Computed values

## wurtzite InN, (0001) biaxial strain, ε = -1.6%
GGA-PBEsol results
elastic Debye temperature θ_D: 370.1 K
experimental value: unstrained InN (P63mc): Debye temperature = 660 K (calorimetric, fit over narrow temperature range, heat capacity Debye fit)

## MnBr₂ in I-42d
r2SCAN+rVV10 results
D_calc: 3.93 g cm⁻³
cohesive energy E_c: 3.29 eV/atom
experimental value: MnBr2 (CdI2 type, P-3m1): density = 4.385 g/cm³ (298 K, pycnometry in toluene); MnBr2 (P-3m1): cohesive energy = 3.09 eV per atom (heats of formation)

## B-doped (10^18.55 cm⁻³) SiGe with x_Ge = 7% and a growth temperature of 900 °C
VASP (PBEsol with hybrid band edges) results
decimal logarithm of the hole number density per cubic centimetre: 18.55
acceptor ionization energy: 0.0260 eV
thermodynamic supersaturation: -0.302 eV

## cubic BP, (111) biaxial strain, ε = -3%
PBEsol+D3(BJ) results
computed E_gap: 0.7 eV
experimental value: unstrained BP (F-43m): band gap = 2.1 eV